When AlB₂ in P6/mmm is calculated with PET-OMAD-S (machine-learned potential), the orientation-averaged linear thermal expansion coefficient αL(300 K) is 11.76 ppm/°C, the thermodynamic Grüneisen parameter γth at 300 K is 2.020, the Cp(300 K) is 48.93 J/(mol K) and the entropy at 298.15 K is 35.31 J/(mol K). Measurements on it find a heat capacity of 43.64 J/(mol K) (AlB2 type) and a standard entropy of 34.73 J/(mol K) (298.15 K). When PtS-type PtO is calculated with DFT-r2SCAN, the orientation-averaged linear thermal expansion coefficient αL(300 K) is 4.514 ppm/°C, the thermodynamic Grüneisen parameter γth at 300 K is 1.145, the Cp(300 K) is 38.26 J/(mol K) and the entropy at 298.15 K is 43.78 J/(mol K). We ran DFT-r2SCAN on Ru3PdAl4 in Im-3m and found that its orientation-averaged linear thermal expansion coefficient αL(300 K) is 8.018 ppm/°C, its thermodynamic Grüneisen parameter γth at 300 K is 1.834, its Cp(300 K) is 182.00 J/(mol K) and its entropy at 298.15 K is 197.60 J/(mol K). When B1 PbSe is calculated with DFT-PBEsol, the orientation-averaged linear thermal expansion coefficient αL(300 K) is 18.17 ppm/°C, the thermodynamic Grüneisen parameter γth at 300 K is 2.050, the Cp(300 K) is 50.76 J/(mol K) and the entropy at 298.15 K is 100.40 J/(mol K). Measurements on it find a linear thermal expansion coefficient of 19.5 10⁻⁶/K (rock-salt, 300 K), a Grüneisen parameter of 2 (powder, 298 K, thermodynamic), a heat capacity of 50.2 J/(mol K) and a standard entropy of 24.5 cal/(mol K) (NaCl type, 298 K). When rock-salt BaO in Fm-3m is calculated with DFT-PBEsol, the orientation-averaged linear thermal expansion coefficient αL(300 K) is 15.16 ppm/°C, the thermodynamic Grüneisen parameter γth at 300 K is 1.882, the Cp(300 K) is 48.28 J/(mol K) and the entropy at 298.15 K is 73.24 J/(mol K). Measurements on BaO (Fm-3m) find a linear thermal expansion coefficient of 17.8 10⁻⁶/K (cubic), a Grüneisen parameter of 1.56, a heat capacity of 47.45 J/(mol K) (298 K) and a standard entropy of 70.2 J/(mol K) (298 K). When delafossite AgInO₂ in R3̄m is calculated with DFT-PBEsol (remark: doubtful: it relaxed to a cell whose proportions differ from the given one's by over 8%), the orientation-averaged linear thermal expansion coefficient αL(300 K) is 6.083 ppm/°C, the thermodynamic Grüneisen parameter γth at 300 K is 0.922, the Cp(300 K) is 83.00 J/(mol K) and the entropy at 298.15 K is 107.96 J/(mol K). When rock-salt InN in Fm3̄m is calculated with DFT-r2SCAN, the orientation-averaged linear thermal expansion coefficient αL(300 K) is 10.16 ppm/°C, the thermodynamic Grüneisen parameter γth at 300 K is 2.063, the Cp(300 K) is 42.74 J/(mol K) and the entropy at 298.15 K is 46.66 J/(mol K). As measured, InN (hexagonal, P63mc) has a standard entropy of 43.5 J/(mol K) (298 K). As measured, InN (wurtzite, P63mc) has a linear thermal expansion coefficient of 3.8 10⁻⁶/K (298 K) and a heat capacity of 41.8 J/(mol K) (300 K). We ran DFT-PBEsol on zircon-type BiVO₄ and found that its orientation-averaged linear thermal expansion coefficient αL(300 K) is 6.911 ppm/°C, its CTE perpendicular to c at 300 K is 4.233 ppm/°C, its αc at 300 K is 12.27 ppm/°C, its thermodynamic Grüneisen parameter γth at 300 K is 1.088, its Cp(300 K) is 117.18 J/(mol K) and its entropy at 298.15 K is 144.30 J/(mol K). As measured, BiVO4 (monoclinic, C2/c) has a linear thermal expansion coefficient of 4.664 10⁻⁶/K (ceramic, 298 to 508 K, dilatometry). When CuAg₂VTe₄ in P4̄2m is calculated with DFT-PBEsol, the orientation-averaged linear thermal expansion coefficient αL(300 K) is 10.14 ppm/°C, the thermodynamic Grüneisen parameter γth at 300 K is 0.550, the Cp(300 K) is 192.00 J/(mol K) and the entropy at 298.15 K is 332.56 J/(mol K). When MgBe₃P₂N₆ in P1 is calculated with PET-OMAD-S (machine-learned potential), the orientation-averaged linear thermal expansion coefficient αL(300 K) is 4.599 ppm/°C, the thermodynamic Grüneisen parameter γth at 300 K is 1.042, the Cp(300 K) is 164.0 J/(mol K) and the entropy at 298.15 K is 101.59 J/(mol K). We ran DFT-r2SCAN on BeCd₃Te₄ in Cm and found that its orientation-averaged linear thermal expansion coefficient αL(300 K) is 6.774 ppm/°C, its thermodynamic Grüneisen parameter γth at 300 K is 0.703, its Cp(300 K) is 190.96 J/(mol K) and its entropy at 298.15 K is 343.92 J/(mol K). We ran DFT-PBEsol on Ti₄Pt₄SnSi₃ in P4̄3m and found that its orientation-averaged linear thermal expansion coefficient αL(300 K) is 6.641 ppm/°C, its thermodynamic Grüneisen parameter γth at 300 K is 1.587, its Cp(300 K) is 273.2 J/(mol K), its entropy at 298.15 K is 334.7 J/(mol K) and its birefringence n∥ − n⊥ relative to the optic axis is 0.000. We ran DFT-r2SCAN on CdSe in Fm3̄m and found that its orientation-averaged linear thermal expansion coefficient αL(300 K) is 21.84 ppm/°C, its thermodynamic Grüneisen parameter γth at 300 K is 2.633, its Cp(300 K) is 51.50 J/(mol K) and its entropy at 298.15 K is 90.80 J/(mol K). In the lab, CdSe (P63mc) shows a linear thermal expansion coefficient of 3.8 10⁻⁶/K (300 K) and a heat capacity of 11.855 cal/(mol K) (298 K). In the lab, CdSe (α, P63mc) shows a standard entropy of 84.1 J/(mol K) (298.15 K, second-law evaluation of vapour pressures, Knudsen torsion effusion). We ran PET-OMAD-S (machine-learned potential) on Ru₄AlGa₃ in Im3̄m and found that its orientation-averaged linear thermal expansion coefficient αL(300 K) is 10.03 ppm/°C, its thermodynamic Grüneisen parameter γth at 300 K is 2.153, its Cp(300 K) is 189.12 J/(mol K) and its entropy at 298.15 K is 242.96 J/(mol K). When M'-LuTaO4 in P2/c is calculated with PET-OMAD-S (machine-learned potential) (remark: doubtful: this method may have relaxed the cell to another structure than the given one), the orientation-averaged linear thermal expansion coefficient αL(300 K) is 6.745 ppm/°C, the thermodynamic Grüneisen parameter γth at 300 K is 0.872, the Cp(300 K) is 119.34 J/(mol K) and the entropy at 298.15 K is 136.44 J/(mol K). We ran DFT-PBEsol on YBiV2O8 in I-4m2 and found that its orientation-averaged linear thermal expansion coefficient αL(300 K) is 4.727 ppm/°C, its CTE perpendicular to c at 300 K is 2.588 ppm/°C, its αc at 300 K is 9.004 ppm/°C, its thermodynamic Grüneisen parameter γth at 300 K is 0.778, its Cp(300 K) is 228.8 J/(mol K) and its entropy at 298.15 K is 258.0 J/(mol K).